Formula & Symmetry & Case & lab value & Method & Remark & Result \\
\hline
cubic K$_{2}$SnBr$_{6}$ & - & - & - & vdW-DF-cx & - & net magnetization 0.00 μB/atom \\
Ge1 Sr1 Te3 & R$\bar{3}$, no. 148 & - & - & r²SCAN+rVV10 & - & calculated density 5.17 g/cm^3; energy above the lowest-energy combination of other phases 173 meV atom⁻¹; cohesive energy E$_{c}$ 3.36 eV/atom; DOS at the Fermi level 0.69 per eV per atom \\
Ta3Mn3C & I41md & double counting: fixed, kelvin: 600 & - & PBEsol+DMFT at 600 K with a fixed double counting & - & magnetic-ion contribution to the states at the poorer edge of the DMFT gap (0 if there is no gap or a wide band sets it) 0.0 % \\
Hg1 Mg1 Si1 Te4 & I$\bar{4}$, no. 82 & - & - & HSE06 & - & calculated smallest direct gap 1.46 eV \\
Ge1 N2 Zn1 & R$\bar{3}$m, no. 166 & biaxially strained by -1.2% in the (0001) plane & - & PET-MAD-S 1.6+D3(BJ) (machine-learned potential) & - & softest optical mode frequency at q = 0 (negative if unstable) 113.8 cm⁻¹; average κ$_{L}$ at room temperature 9.092 W/(m K); in-plane (⊥ c) lattice thermal conductivity at room temperature 10.29 W/(m K); lattice thermal conductivity κ$_{L}$ along c at room temperature 6.698 W/(m K); mean κ$_{lat}$ of the monoisotopic crystal at room temperature 9.308 W/(m K) \\
Si: silicon with 1 Ga added and 3 Si removed, structure d5f296 & - & - & - & PBEsol & - & E − E$_{initial}$ -0.52 eV \\
Al3 N2 P1 & P3m1, no. 156 & - & - & PBEsol & doubtful & isotropically averaged Drude plasma energy 2.977 eV; intraband plasma energy for polarisation parallel to the basal plane 3.212 eV; product of resistivity and electron mean free path along the c direction 52.00 10⁻¹⁶ Ω m² \\
CuBe2 & Fd-3m & compare: mixture & - & RPBE against the same mixture & - & E$_{RPBE}$(compound) − E$_{RPBE}$(competing-phase mixture) -33 meV atom⁻¹ \\
AgScO2 & P63/mmc & on the lattice of AgGaO2 & - & LDA & - & m$_{e}$* 0.56 m_e \\
LiLu$_{4}$RhSi$_{4}$ (lithium lutetium rhodium silicide) & P2$_{1}$/m, no. 11 & - & - & PBE & - & calculated density 8.07 g/cm^3; energy above the lowest-energy combination of other phases 32 meV atom⁻¹; cohesive energy E$_{c}$ 5.01 eV/atom; DOS at the Fermi level 0.66 per eV per atom \\
NbSnS2Se2 & Cm & sheet, 1 layer & - & rev-vdW-DF2 & - & cleavage energy E$_{cl}$ 0.37 J/m^2 \\
HfVWC$_{2}$ (hafnium vanadium tungsten carbide) & R3m, no. 160 & - & - & r²SCAN & - & ΔE$_{f}$ -0.52 eV/atom \\
BaReO$_{3}$ (barium rhenium oxide) & Pm$\bar{3}$m, no. 221 & - & - & r²SCAN & - & maximum local magnetic moment 1.18 μB; magnetisation μ$_{0M}$ 0.00 T; FM stabilisation energy against the most favourable competing order -406.1 meV per magnetic atom \\
HfPtSb & F-43m & - & - & r²SCAN & - & calculated density 12.56 g/cm^3; cohesive energy E$_{c}$ 5.60 eV/atom; DOS at the Fermi level 0.87 per eV per atom \\
B2 ScIr & Pm$\bar{3}$m, no. 221 & - & volume = 16.48 Å³/atom (diffraction) & r²SCAN & - & atomic volume 16.6 Å3/atom \\
half-Heusler LiZnP & - & under uniaxial strain of -1% in the [001] direction & - & PET-MAD-S 1.6 (machine-learned potential) & - & average κ$_{L}$ at room temperature 10.11 W/(m K); in-plane (⊥ c) lattice thermal conductivity at room temperature 10.27 W/(m K); lattice thermal conductivity κ$_{L}$ along c at room temperature 9.792 W/(m K); mean κ$_{lat}$ of the monoisotopic crystal at room temperature 10.39 W/(m K) \\